DFT results

Compound & Space group & Case & experimental value & Method & Calculated band gap [eV] \\
\hline
CaMgCu2P2 & P-3m1 & - & - & r2SCAN meta-GGA & 0.00 \\
W$_2$TaAl$_3$ & Cmmm, orthorhombic & - & - & HISS & 0.00 \\
Cs$_2$HfSe$_3$ & Cmcm, orthorhombic & - & - & HSE06 hybrid DFT & 2.37 \\
Mg$_2$RuB$_6$ & Pbam, orthorhombic & - & - & HSE06 hybrid DFT & 0.00 \\
Rb4LiCu3F12 & I4/mmm & - & - & HSE06 hybrid DFT & 1.65 \\
Ge$_3$SiO$_8$ & R$\bar{3}$, rhombohedral & in the unit cell of Sn$_3$SiO$_8$ & - & HLE17 & 0.00 \\
Pb$_4$SnS$_4$Se & R$\bar{3}$m, rhombohedral & (0001) in-plane biaxial strain of +1% & - & HSE06 hybrid DFT & 0.47 \\
Sr$_3$TeO$_6$ & P2$_1$/c, monoclinic & - & - & r2SCAN meta-GGA & 4.08 \\
Al3BO6 & P-1 & - & - & HSE06 hybrid DFT & 7.59 \\
AgMgBr$_4$ & P$\bar{1}$, triclinic & - & - & HSE06 hybrid DFT & 1.04 \\
CdZn$_2$S$_3$ & Cc, monoclinic & - & - & DD-r²SCANH & 3.36 \\
K$_3$Nb$_2$AsSe$_{11}$ & Cc, monoclinic & geometry optimized at the r²SCAN+rVV10 level & - & DD-RSH-CAM with spin-orbit coupling & 2.22 \\
Ba2YInSe5 & Cmc21 & - & band gap = 2.31 eV (powder, diffuse reflectance) & revPBE+D3 & 1.19 \\
HgMg3S3Te & R3m & on the lattice of HgCd3S3Te & - & HSE06 hybrid DFT & 0.88 \\
Ca$_2$PtIn & P4/mmm, tetragonal & - & - & DFT-LDA & 0.00 \\
MgMnF5 & P21/c & - & - & HSE06 hybrid DFT & 4.19 \\